First-principles data

Experiment gives MgMoO4 (C2/m) a band gap of 4.97 eV (single crystal, optical absorption edge). At the HSE06+D3 level, beta-MgMoO₄ (remark: D3 may have made this false) shows a calculated band gap of 5.4 eV.
At the HSE06 level, a randomly mixed alloy of LuVₓMn₁₋ₓO₃ (x = 0.5) [Pnma] shows a calculated band gap of 1.5 eV.